Laboratory data

compound, source, conventional cell volume [Å³]
"HoSF (α (PbFCl type), P4/nmm, Z = 2, X-ray powder diffraction)", experimental, 96
"Au2Pb (cF24, Fd-3m, 24 atoms per cell)", experimental, 499
"Ca2AuN (Cmcm, 16 atoms per cell, diffraction)", experimental, 318
"Yb5Si3SO12 (P63/m, Z = 2, diffraction)", experimental, 531
"RbAg5S3 (P-62c, Z = 6, 296 K, diffraction)", experimental, 1230
"BaS (Fm-3m, 8 atoms per cell, experiment)", experimental, 261
"Co2GeO4 (spinel, Fd-3m, Z = 8)", experimental, 576
"AlN (P63mc, 4 atoms per cell, bulk)", experimental, 42
"CaV3O7 (Pnma, 44 atoms per cell, 175 K, diffraction)", experimental, 572
"YbBi2BrO4 (P4/mmm, 8 atoms per cell, diffraction)", experimental, 135
"Ca3Nb4O12F2 (P4332, Z = 4, diffraction)", experimental, 1140
"Mn2CoAl (F-43m, Z = 4, polycrystal, powder XRD)", experimental, 199
"ThNiSi2 (orthorhombic, CeNiSi2-type, Cmcm, Z = 4, powder XRD)", experimental, 277
"RbCl (Fm-3m, Z = 4, 293 K, X-ray back-reflection)", experimental, 286
"ThNi2 (P6/mmm, 3 atoms per cell, diffraction)", experimental, 52
"C3H12O2N12 (P-1, 58 atoms per cell, 200 K, diffraction)", experimental, 526